orthorhombic Au10 Sr1 Zn2 [Fmmm, No. 69]
functional: r2SCAN
unscreened plasma energy of free electrons: 5.14 eV
least unscreened plasma energy over polarisations: 4.88 eV
plasmonic quality −ε1/ε2 at 633 nm: 1.3
sunlight absorbed by an opaque piece: 27 %
daylight through a 10 nm film: 34 %
width of hyperbolic range: 0.00 eV

monoclinic Al1 S2 Tl1 [C2/c, No. 15], Be_Al
functional: r²SCAN+rVV10, against HSE06's band edges
defect's donor level, below the conduction-band bottom: 2.11 eV
dopant acceptor level above the valence-band top: 0.42 eV
defect's deepest level, from the nearer band edge: 0.42 eV

tetragonal As1 La1 Pt1 [I41md, No. 109]
functional: PBEsol
elastic constant C33: 215.9 GPa
elastic constant C44: 35.50 GPa
Poisson's ratio (Hill average): 0.344
longitudinal speed of sound in a polycrystal: 4.109 km/s
transverse speed of sound in a polycrystal: 2.003 km/s
elastic Debye temperature: 238.8 K

cubic C1 Fe3 V3 (110) surface [Fd-3m, No. 227]
functional: r2SCAN
surface energy: 2.76 J/m²

Sr4HfO6 [R-3c], (11-20) surface, ending in 2 Sr over 2 O
functional: r2SCAN
empty surface states below conduction bottom: 0.96 eV
tensile surface stress averaged over directions: 0.2 N/m

tetragonal Ru1 Si3 Y1 [I4mm, No. 107]
functional: r2SCAN
unscreened plasma energy of free electrons: 4.42 eV
least unscreened plasma energy over polarisations: 4.00 eV
lowest plasmon: 18.05 eV
plasmonic quality −ε1/ε2 at 633 nm: 0.01
sunlight absorbed by an opaque piece: 43 %
daylight through a 10 nm film: 20 %

LaIrPd [Imma]
functional: r2SCAN
electrons per atom (filled shells, Pd 4d): 9.2
band centre from the Fermi level (filled shells, Pd 4d): -3.46 eV

film of Sn(100) on Ta-terminated Ta2AlC(0001) (211 MAX type)
functional: r²SCAN+rVV10
work of separation: 3.28 J/m²
work of adhesion (at most twice the metal's surface energy): 1.19 J/m²
contact angle: 0 degrees
spacing: 2.35 Å

monoclinic Cu1 F5 Mg1 [C2/c, No. 15]
functional: HSE06
calculated band gap: 3.55 eV

monoclinic Mn1 O15 P5 [P21/m, No. 11]
functional: r²SCAN+U+rVV10
mean Bader charge (Mn): 2.15 e
mean Bader charge (P): 3.87 e
mean Bader charge (O): -1.43 e

orthorhombic Ba1 Cd1 O2 [Pnma, No. 62]
functional: r²SCANh
volume: 16.8 Å³ per atom
measured: volume = 16.86 Å³/atom (diffraction)

cubic Al1 Fe1 Ir1 Ti1 [F-43m, No. 216], B_Al, growth conditions most conducive to defect formation
functional: r²SCAN with HSE06 band edges
formation energy with Fermi level in mid gap: 2.89 eV

rhombohedral Be1 Cu1 P1 [R-3m, No. 166]
functional: PET-OMAD-S (machine-learned potential)
elastic constant C44: 51.30 GPa
Poisson's ratio (Hill average): 0.350
longitudinal speed of sound in a polycrystal: 6.304 km/s
transverse speed of sound in a polycrystal: 3.026 km/s
elastic Debye temperature: 439.1 K

cubic Ag32 Rh1 Sc31 [Im-3m, No. 229]
functional: r2SCAN
calculated band gap: 0.00 eV

rhombohedral O11 P2 Sr1 Ta2 [R-3m, No. 166], electrons
functional: r²SCAN+SOC
highest power factor over relaxation time (300 K): 9.6 ×10¹⁰ W/(m K² s)
highest power factor over relaxation time (600 K): 32 ×10¹⁰ W/(m K² s)
highest power factor over relaxation time (900 K): 52 ×10¹⁰ W/(m K² s)

film of Li(110) on Hf-terminated SrHfO3(010) (orthorhombic perovskite type)
functional: r²SCAN+rVV10
remark: this method failed a lab check: a work of adhesion's change between two substrates
work of separation: 1.24 J/m²
work of adhesion (at most twice the metal's surface energy): 1.10 J/m²
contact angle: 0 degrees

tetragonal Be1 Ge2 N4 Zn1 [I-4, No. 82], Cu_i
functional: r2SCAN
volume that one added Cu atom takes up: 17.6 Å³
change of the cell's net moment with one Cu atom added: 1 μB

tetragonal AgGaS2(101) on a cubic BaSnO3(100) substrate
functional: r²SCAN+rVV10
work of separation: 1.08 J/m²
shortest distance across: 1.85 Å
interface dipole: 1.26 eV

tetragonal Sn1 Zn11 [I41/amd, No. 141]
functional: r2SCAN
states at Fermi level with spin-orbit coupling: 0.21 per eV per atom

ordered Hf0.5Zr0.5O2 [Pc, No. 7], Sr_Hf-Va_O complex, alloy with ordered site occupancy
functional: HSE06
remark: the host may rearrange around Sr_Hf–v_O(+2)
net spin moment (charge +2): 0 μB

triclinic Cu2 Hg2 S5 Sc2 Te1 [P1, No. 1]
functional: HISS+SOC
calculated band gap: 1.93 eV

rhombohedral Br6 Li1 Na1 Pb2 [R3, No. 146]
functional: r²SCAN+rVV10
energy above hull: 31 meV/atom
cohesive energy: 3.09 eV/atom
density: 5.01 g/cm³
formation energy with spin-orbit coupling: -1.251 eV/atom

orthorhombic Ti1 W3 [Immm, No. 71]
functional: r2SCAN
states at the Fermi level: 0.74 per eV per atom

tetragonal Nb1 Ru2 Sc1 [P4/mmm, No. 123]
functional: r2SCAN
formation energy: -0.59 eV per atom

orthorhombic Al5 Pt4 Sr2 [Fmmm, No. 69]
functional: r2SCAN
reflectance (450 nm): 54 %
reflectance (550 nm): 54 %
reflectance (633 nm): 56 %
reflectance (650 nm): 57 %

Sr3IrSb3 [C2/m]
functional: r²SCAN+rVV10
mean Bader charge (Sr): 1.37 e
mean Bader charge (Ir): -1.31 e
mean Bader charge (Sb): -0.93 e

orthorhombic Al1 O3 Y1 [Pnma, No. 62], Va_O, Wyckoff position 4c at (0.48, 0.25, 0.58)
functional: DD-RSH-CAM
remark: further charges may be stable
emission width at 300 K (electron capture at charge +2): 0.74 eV

Ti2Fe4Al3 [P-3m1]
functional: r2SCAN
states at the Fermi level per eV per atom of its element (Ti 3d): 0.15
states at the Fermi level per eV per atom of its element (Fe 3d): 0.24
states at the Fermi level per eV per atom of its element (Al 3p): 0.058

rhombohedral C1 Mg1 N2 [R-3m, No. 166]
functional: PET-OMAD-S (machine-learned potential)
formation energy: -0.69 eV per atom
measured: formation enthalpy = -252.3 kJ/mol

orthorhombic Ag2 Ca3 Ga1 [Cmmm, No. 65]
functional: r2SCAN
formation energy: -0.35 eV per atom

rhombohedral Pr1 Rb1 Se2 [R-3m, No. 166], at T = 300 K
functional: r²SCAN+rVV10
frequency below which heat is carried in 100 nm grains (50%): 58 cm-1
frequency below which heat is carried in 100 nm grains (90%): 135 cm-1

hexagonal Ba3 O9 Te2 [P63/mmc, No. 194], Ta_Te
functional: the study of a defect (r²SCAN, along one configuration coordinate)
width of the defect's emission band at half its height, at 300 K: 0.74 eV
defect's Huang-Rhys factor: 25.7